Computed values

GGA-PBEsol gives Ta2GeSi3 in P4mm (on the lattice of W2GeSi3) a bulk resistivity at room temperature of 8.6 μΩ·cm. Experimentally, unstrained TaGe0.5Si1.5 (alloy, P6222) has a resistivity of 73 μΩ cm (298 K). GGA-PBEsol predicts that TaAs in P-6m2 (remark: doubtful) has a bulk resistivity at room temperature of 21.2 μΩ·cm. In the lab, TaAs (I41md) shows a resistivity of 35 μΩ cm (single crystal, 300 K). GGA-PBEsol gives beta′-CuZn a bulk resistivity at room temperature of 4.4 μΩ·cm. When it is measured, the resistivity is 6 μΩ cm (298 K). GGA-PBEsol predicts that RhAl in P63/mmc, #194 has a bulk resistivity at room temperature of 9.0 μΩ·cm. r²SCAN predicts that RbIn4 in I4/mmm, #139 has a bulk resistivity at room temperature of 22.9 μΩ·cm. GGA-PBEsol predicts that perovskite-type LuRh3B has a bulk resistivity at room temperature of 21.6 μΩ·cm. GGA-PBEsol gives B2 MgY in Pm-3m, #221 a bulk resistivity at room temperature of 47.3 μΩ·cm. GGA-PBEsol predicts that Ti2CGe MAX phase in P63/mmc, #194 (-1.5% uniaxial strain parallel to [0001]) has a bulk resistivity at room temperature of 16.0 μΩ·cm. Experimentally, unstrained Ti2CGe (211 MAX phase, P63/mmc) has a resistivity of 30 μΩ cm (300 K). r²SCAN predicts that fcc Ir in Fm-3m, #225 has a bulk resistivity at room temperature of 4.7 μΩ·cm. As measured, it has a resistivity of 5.3 μΩ cm (293 K). GGA-PBEsol gives Hf2Ge in I4/mcm, #140 (+0.75% (001) biaxial strain) a bulk resistivity at room temperature of 24.1 μΩ·cm. When unstrained Hf2Ge (I4/mcm) is measured, the resistivity is 40 μΩ cm (polycrystal, 293 K, four-probe). GGA-PBEsol predicts that B2 RuAl in Pm-3m, #221 has a bulk resistivity at room temperature of 6.7 μΩ·cm. In experiments on it, the resistivity is 14.3 μΩ cm (polycrystal, 300 K, van der Pauw). r²SCAN predicts that MoTiC2 in P-3m1, #164 has a bulk resistivity at room temperature of 69.6 μΩ·cm. GGA-PBEsol predicts that ZrNbCN in P3m1 has a bulk resistivity at room temperature of 20.5 μΩ·cm. GGA-PBEsol predicts that MgZr3N4 in Pm-3m, #221 has a bulk resistivity at room temperature of 13.5 μΩ·cm. GGA-PBEsol gives D022 NbAl3 (remark: doubtful) a bulk resistivity at room temperature of 21.2 μΩ·cm. GGA-PBEsol predicts that W2RuPt in Pmm2, #25 has a bulk resistivity at room temperature of 21.0 μΩ·cm.